r2SCAN+rVV10 gives amorphous 78.8SiO$_{2}$·7.9Al$_{2}$O$_{3}$·7.9Y$_{2}$O$_{3}$·5.5B$_{2}$O$_{3}$ (remark: a learned potential made the glass) a harmonic heat capacity at 500 K of 0.879 J/(g K) and a harmonic heat capacity at 600 K of 0.934 J/(g K).
r2SCAN+rVV10 predicts that the hexagonal Hf(10$\bar{1}$1)/orthorhombic AuSn$_{4}$(001) interface has a work of separation of 2.97 J/m², a shortest nearest-neighbour distance across the interface of 2.82 Å and a work function difference (Hf minus AuSn$_{4}$) of -0.40 eV.
r2SCAN+rVV10 and r2SCAN predicts that CaLa$_{2}$Se$_{4}$ (#122) (remark: signs depend on the cell's orientation) has a piezoelectric constant e$_{14}$ of -0.29 C m⁻² and a piezoelectric constant e$_{36}$ of -0.33 C m⁻².
r2SCAN+rVV10 with HSE06 band edges predicts that the hexagonal NbN(10$\bar{1}$0)/rhombohedral KNdS$_{2}$(10$\bar{1}$4) interface (remark: this method failed a lab check: a barrier's change between two metals on one substrate; 4f levels left out) has a Schottky barrier Φ$_{n}$ of 1.66 eV and a Schottky barrier Φ$_{p}$ of 1.42 eV.
r²SCAN gives MnAu$_{4}$Mg$_{3}$ (#139) a mean density of states in a window of roughly ±0.2 eV centred on E$_{F}$ of 0.289 states/eV per atom, a spin polarisation near the Fermi level of -3.10 % and a highest spin moment of any atom of 4.194 μ_B.
r²SCAN predicts that a (100) slab of V$_{11}$Al$_{4}$ (#136) has an E$_{ad}$ of H using r²SCAN of -0.99 eV, an E$_{ad}$ of Cl using r²SCAN of -2.60 eV and a difference in adsorption energies (H minus Cl) at the r²SCAN level of 1.61 eV.
HSE06 predicts that BaSr2MgSi2O8 (P-3m1) (on the lattice of BaCa2MgSi2O8) has a mean nearest-neighbour distance of 1.821 Å and a mean bond length between the Sr site and its 4 nearest neighbours of 2.612 Å.
r2SCAN+rVV10 with HSE06 band edges predicts that the trigonal La$_{2}$O$_{3}$(01$\bar{1}$1)/trigonal Ge$_{2}$Sb$_{2}$Te$_{5}$(0001) interface has a valence band offset (La$_{2}$O$_{3}$ relative to Ge$_{2}$Sb$_{2}$Te$_{5}$) of -1.58 eV and a conduction band offset (La$_{2}$O$_{3}$ relative to Ge$_{2}$Sb$_{2}$Te$_{5}$) of 3.36 eV.
r2SCAN + spin-orbit coupling gives CB electrons in weberite-type La$_{3}$TaO$_{7}$ (#63) a (S²σ/τ)_max at T = 300 K of 15 ×10¹⁰ W/(m K² s), a (S²σ/τ)_max at T = 600 K of 24 ×10¹⁰ W/(m K² s) and a (S²σ/τ)_max at T = 900 K of 30 ×10¹⁰ W/(m K² s).
r2SCAN+U gives Mg$_{3}$FeSi$_{2}$O$_{8}$ (#26) an average phonon frequency of the Mg atoms of 323 cm^-1, an average phonon frequency of the Fe atoms of 204 cm^-1, an average phonon frequency of the Si atoms of 591 cm^-1 and an average phonon frequency of the O atoms of 500 cm^-1.
PET-OMat-S (machine-learned potential) predicts that Ta$_{8}$V$_{3}$CrIr$_{4}$ (#221) has a polycrystalline longitudinal elastic wave velocity v$_{l}$ of 4.763 km/s, a transverse sound velocity v$_{t}$ of the polycrystalline aggregate of 2.373 km/s and a Debye temperature Θ$_{D}$ from the average sound velocity of 315.6 K.
r²SCAN gives K$_{4}$Be$_{3}$O$_{5}$ (#15) a F$_{vib}$(50 K) of 72 meV atom⁻¹, a F$_{vib}$(100 K) of 70 meV atom⁻¹, a F$_{vib}$(200 K) of 58 meV atom⁻¹, a F$_{vib}$(298 K) of 39 meV atom⁻¹, a F$_{vib}$(600 K) of -55 meV atom⁻¹ and a F$_{vib}$(1000 K) of -234 meV atom⁻¹.
HSE06 gives Ag on Sn's site in rutile SnO2 (P42/mnm) a ZPL energy for electron capture by the 0 charge state of 1.44 eV, a Franck–Condon shift for electron capture at charge 0 of 0.87 eV, an average phonon energy ⟨ħω⟩ for electron trapping at a defect of charge 0 of 75 meV, a lower limit of the Huang-Rhys parameter for electron capture at q = 0 of 11.6 and a classical activation energy for non-radiative electron capture by a centre of charge 0 of 0.10 eV.
HSE06 predicts that N on Si's site next to Sb on Si's site in diamond cubic Si (Fd-3m) has an E$_{b}$ (isolated defects minus complex) for Fermi energy at the valence band edge of 0.06 eV, an E$_{b}$ (isolated defects minus complex) for Fermi energy at mid-gap of 1.10 eV, an E$_{b}$ (isolated defects minus complex) for Fermi energy at the conduction band edge of 1.45 eV and an E$_{b}$ (isolated defects minus complex) for neutral pair from neutral constituents of 1.67 eV.
r2SCAN+rVV10 predicts that Cu$_{2}$SnTe$_{4}$ (#121) has an interband part of Im ε(ω) at a photon energy of 3 eV of 8.1 and an interband part of Im ε(ω) at a photon energy of 5 eV of 8.5.
PBEsol gives Heusler MnFe$_{2}$Si a magnetic moment per atom of 0.75 μ_B/atom. In experiments on it, the saturation moment per atom is 0.625 μB (isothermal magnetization at 100 K).